Values from experiment

## La2PdGe6 (Cmce, 72 atoms per cell, polycrystal, powder X-ray diffraction)
Measured results
cell volume V: 1537 Å³, or 21.35 Å³ per atom

## ZrC (Fm-3m, 8 atoms per cell)
Measured results
cell volume V: 102.8 Å³, or 12.85 Å³ per atom

## C8H6F8IN (P-1, Z = 2, 200 K, diffraction)
Measured results
cell volume V: 596.3 Å³, or 12.42 Å³ per atom

## Tc2Al3 (trigonal, P-3m1, 5 atoms per cell)
Measured results
cell volume V: 76.88 Å³, or 15.38 Å³ per atom

## Te4Mo3 (R-3, hexagonal axes, Z = 6, 293 K, diffraction)
Measured results
cell volume V: 1048 Å³, or 24.94 Å³ per atom

## CoCr2O4 (spinel, Fd-3m, Z = 8)
Measured results
cell volume V: 579 Å³, or 10.34 Å³ per atom

## AgGaS2 (I-42d, Z = 4, experiment)
Measured results
cell volume V: 338.4 Å³, or 21.15 Å³ per atom

## FeAl (CsCl type, Pm-3m, Z = 1)
Measured results
cell volume V: 24.62 Å³, or 12.31 Å³ per atom

## CsLu7Se11 (Cmce, Z = 8, 293 K, diffraction)
Measured results
cell volume V: 4285 Å³, or 28.19 Å³ per atom

## C7H9NO6S (P-1, Z = 2, 293 K, diffraction)
Measured results
cell volume V: 463.5 Å³, or 9.66 Å³ per atom

## MgTl (Pm-3m, 2 atoms per cell, diffraction)
Measured results
cell volume V: 47.75 Å³, or 23.88 Å³ per atom

## Mn2As (Cu2Sb type, P4/nmm, Z = 2)
Measured results
cell volume V: 88.64 Å³, or 14.77 Å³ per atom

## UNCl (PbFCl type, P4/nmm, 6 atoms per cell)
Measured results
cell volume V: 107.8 Å³, or 17.97 Å³ per atom

## LaNiPO (P4/nmm, 8 atoms per cell, 296 K, diffraction)
Measured results
cell volume V: 132.6 Å³, or 16.58 Å³ per atom

## PtSb (NiAs type, P63/mmc, Z = 2)
Measured results
cell volume V: 81.13 Å³, or 20.28 Å³ per atom

## CuS (hexagonal, P63/mmc, 12 atoms per cell)
Measured results
cell volume V: 206.7 Å³, or 17.23 Å³ per atom